First-principles data

| Crystal | Space group | System | experiment | Theory | Remark | Mean atomic volume [Å^3/atom] |
|---|---|---|---|---|---|---|
| ordered CoGa<sub>0.5</sub>Al<sub>0.5</sub> | P4/mmm | - | - | r2SCAN | - | 11.5 |
| Ca<sub>2</sub>Ni<sub>2</sub>P | C2/c | - | - | r2SCAN | - | 17.9 |
| trititanium aluminide (Ti<sub>3</sub>Al) | P6<sub>3</sub>/mmc | - | volume = 16.72 Å³/atom (300 K, diffraction) | PBEsol | - | 16.1 |
| C<sub>14</sub>H<sub>16</sub>CdI<sub>2</sub>N<sub>4</sub>O<sub>2</sub> | C2/c | - | - | r2SCAN+rVV10 | - | 11.5 |
| RuCu<sub>5</sub> | R32 | - | - | PET-OMAD-S (machine-learned potential) | - | 11.8 |
| MgHf<sub>2</sub>H<sub>6</sub> | R-3m | - | - | r2SCAN | - | 8.6 |
| Ti<sub>4</sub>Al<sub>2</sub>N | P-3m1 | - | - | SCAN | - | 14.8 |
| Sc<sub>2</sub>ZnGa<sub>2</sub> | C2/m | - | - | r2SCAN | - | 18.4 |
| CsPrMnTe<sub>3</sub> | Cmcm | - | - | r2SCAN+rVV10 | - | 38.0 |
| Ti<sub>3</sub>Mo<sub>2</sub>In | P4/mmm | - | - | r2SCAN | - | 16.9 |
| Mn3WO6 | R-3 | - | volume = 11.96 Å³/atom (diffraction) | rSCAN | not the ground state | 11.7 |
| MgCuSn2Sb4 | I-4 | - | - | HSE06 | - | 32.1 |
| ordered Sr<sub>0.5</sub>Ca<sub>1.5</sub>Zn | P4mm | - | - | r2SCAN | - | 31.9 |
| wolframite-type nickel molybdate | P2/c | under biaxial strain of +2% in the (010) plane | - | r2SCAN | not the ground state | 10.7 |
| Ba<sub>2</sub>MnThSe<sub>5</sub> | Cmc2<sub>1</sub> | - | - | r2SCAN+rVV10 | - | 30.0 |
| TiNbO<sub>4</sub> | P-1 | - | - | r2SCAN+U | - | 11.3 |
| In<sub>4</sub>Al<sub>2</sub>NSbAs<sub>4</sub> | Pm | +0.5% uniaxial strain parallel to [100] | - | HSE06 | - | 25.0 |
| schafarzikite-type NiSb<sub>2</sub>O<sub>4</sub> | - | - | volume = 14.79 Å³/atom (diffraction) | r2SCAN+U | - | 15.1 |
| TiW<sub>3</sub> | Fm-3m | - | - | PBEsol | - | 15.5 |
| Zn3AsClI2 | Pm | - | - | PBEsol | - | 28.1 |
| SrCrMnP<sub>2</sub> | I-4m2 | - | - | r2SCAN | - | 19.3 |
| Ac<sub>2</sub>Cu<sub>2</sub>O<sub>5</sub> | P4<sub>2</sub>/m | - | - | r2SCAN+U | - | 14.8 |
| Na<sub>2</sub>Pb<sub>2</sub>S<sub>3</sub> | C2/m | - | - | LDA | - | 27.3 |
| PuAl<sub>2</sub> | P6/mmm | - | - | rMS-RPBEl | not the ground state | 19.9 |